Computed values

Compound & Symmetry & Case & experiment & Functional & Remark & Result \\
\hline
tetragonal La₂ZrIr₄Ge₃ & #115 & - & - & DFT (r2SCAN) & - & volume per atom 19.4 Å3/atom \\
tetragonal Cu₂HgO₄ & #88 & - & - & DFT (r2SCAN) & - & splitting of the top two valence bands 0.14 eV \\
CoPt3Bi8 & P2/m & - & - & r2SCAN+rVV10 & - & N_3d(EF) of Co in states/(eV·Co atom) 0.49; N_5d(EF) of Pt in states/(eV·Pt atom) 0.16; N_6s(EF) of Bi in states/(eV·Bi atom) 0.033; N_6p(EF) of Bi in states/(eV·Bi atom) 0.29 \\
tetragonal NiPtSnO₆ & #102 & - & - & r2SCAN+U & - & calculated Eg 0.00 eV \\
orthorhombic TiSnO₄ & #65 & point defect V_O, 4j, frac. coords. 0 0.19 0.5 & - & r2SCAN with HSE06 band edges & further charges may be stable; By its imaginary polar vibration the perfect crystal would distort at 0 K, and these numbers are for the undistorted form & (0/2+) thermodynamic transition level above the valence band edge 2.69 eV; (0/2+) thermodynamic transition level below the conduction band edge 0.71 eV \\
triclinic C₂₄H₂₆N₂O₁₈ & #2 & - & - & hybrid DFT (HSE06) & - & calculated minimum direct band gap 4.18 eV; calculated Eg (with SOC) 4.18 eV \\
triclinic RuMo₂Se₄ & #2 & point defect Cl_Se, 2i site at (0.28, 0.79, 0.78) & - & hybrid DFT (HSE06) & - & (0/+) thermodynamic transition level above the valence band edge 0.88 eV; donor ionization energy (0/+) 0.03 eV \\
tetragonal MgAl₂SiN₄ & #121 & for T = 600 K & - & DFT (r2SCAN) & - & ω at 50% κph accumulation (100 nm grains) 222 cm^-1; ω at 90% κph accumulation (100 nm grains) 432 cm^-1 \\
BaTe2 & I4/mcm & (112) surface, ending in Te over Ba2Te2, from the bulk band edges & - & hybrid DFT (HSE06) & - & surface ionization potential 4.15 eV \\
monoclinic ZrVS₃Se & #6 & under uniaxial strain of -0.75% in the [010] direction & - & HISS & doubtful: the run may have ended in a false, metastable or unconverged electronic or spin state & net magnetization 0.20 μB/atom \\
rhombohedral Ba₃Al₂(HPO₃)₆ & #148 & - & - & DFT (r2SCAN) & - & phosphorus 3p occupation number per atom 1.5; mean energy of the filled phosphorus 3p states measured from the valence band edge -5.09 eV; oxygen 2p occupation number per atom 5.1; mean energy of the filled oxygen 2p states measured from the valence band edge -2.41 eV \\
monoclinic TaTi₃Si₂Ge₂ & #6 & - & - & DFT (PBEsol) & - & lowest q = 0 optical phonon frequency ν_opt (minus sign if imaginary) 109.0 cm^-1; electron-phonon coupling parameter 0.360; electron MFP at 300 K 5.440 nm \\
tetragonal NdCoAsO & #129 & - & ordered moment = 1.39 μB (tetragonal ZrCuSiAs type, for Nd, 0.3 K, powder neutron diffraction) & v2-sregTM & - & DOS near EF (about ±0.2 eV) 1.458 states/eV per atom; spin polarization near the Fermi level 87.52 %; maximum local spin moment 2.862 μ_B \\
arsenopyrite-type RhP2 & P21/c & - & - & r2SCAN shifted to the HSE06 gap & - & calculated blueshift of the absorption onset from the bandgap 0.58 eV; lowest photon energy with direct absorption coefficient α_dir ≥ 10 μm⁻¹ 1.62 eV; direct absorption coefficient at 589 nm 24 per μm; theoretical maximum power conversion efficiency of a 0.5 μm thick solar cell from direct absorption 16.0 % \\
hexagonal TaB₂(101̄2) on a cubic TiC(100) substrate & - & - & - & r2SCAN+rVV10 & - & W_sep 3.89 J/m^2; shortest interatomic distance across the interface 1.68 Å; work function of TaB₂ minus that of TiC -0.502 eV \\
tetragonal Nb₄CoSi & #124 & - & - & DFT (r2SCAN) & - & a-axis plasma energy 2.5 eV; c-axis plasma frequency 3.1 eV \\